compound, symmetry, system, functional, remark, theoretical electronic band gap [eV], experimental value
TiHfCaSrO6, "F-43m, #216", -, HSE06, -, 4.14, -
CuLiO, "I4/mmm, #139", -, HSE06, -, 2.29, -
Ca2OTe, "P4/nmm, #129", -, HSE06, -, 2.77, -
Li2Ba2AsBi, Amm2, -, HSE06, -, 1.19, -
Hf5MnSn2, I4/mcm, -, r2SCAN, -, 0.00, -
ordered Mg0.5Hg0.5Te, "Pmn2_1, #31", -, DD-r2SCANH, -, 1.40, -
Ga2CuNiZn4, "P4/mmm, #123", -, MS1, -, 0.00, -
A15 vanadium-gallium, -, -, rSCAN, -, 0.00, "band gap 0 eV (a metal, no gap)"
TlFeMo2O8, Pnma, -, HSE06, -, 3.70, -
Sn3Ge3SeSTe4, "Cm, #8", -, HSE06, -, 0.46, -
VCu3S3, "P2, #3", -, r2SCAN+rVV10, -, 0.00, -
FeGe2, I4/mcm, -, r2SCAN, -, 0.00, "band gap 0 eV (metallic, no gap)"
Ag6Br5Cl, "P3m1, #156", -, HSE06, -, 2.39, -
Y3PtAl3Si2, P-62m, -, r2SCAN, -, 0.00, -
Cu8Mg3La, "R3m, #160", -, r2SCAN, -, 0.00, -
CrTi2N3, Immm, -, PBEsol, -, 0.00, -
CuAsBrCl6, "P1, #1", -, HSE06, -, 2.21, -
ZnCd2SnO4, "Imma, #74", -, r2SCAN, doubtful: the gap is so narrow that the bands may be crossed or inverted, 0.07, -
Gd2Co2Si3Ge3, C2, -, PBEsol+U, -, 0.00, -
Sc2NbPt6Ni3, C2/m, -, HSE06, -, 0.00, -
Am5CeN6, "C2/m, #12", -, HSE06, -, 0.00, -
Rh2Sr2Br, "P6_3/mmc, #194", -, r2SCAN+rVV10, -, 0.00, -
CdS, R3m, "(11-20) surface, 8.2 Å film", r2SCAN, -, 2.25, bulk CdS (phase not stated): band gap 2.4 eV (bulk macrocrystals)
ZnGePAs, "Cc, #9", -, CAM-B3LYP, -, 4.00, -
Cd3Sn3S2Te4, "Pm, #6", -, HSE06, -, 0.00, -
HfMnLi4O6, "C2, #5", -, HSE06, -, 4.02, -
RuTe2, Pa-3, -, PBEsol, -, 0.00, "band gap 0.39 eV (single crystal, optical absorption)"
Sr3OTe2, C2/c, -, HSE06, -, 3.27, -
(110)-oriented VNbTi surface, "P4/nmm, #129", film 6.7 angstroms in thickness, HSE12s, -, 0.00, -
Ge6SSe3Te2, P3m1, +1% biaxial strain in the (0001) plane, r2SCAN, -, 0.66, -
NiTlCsF6, "Imma, #74", -, HSE06, -, 3.12, -
NpPbLi2O6, "R3, #146", -, HSE06, -, 2.64, -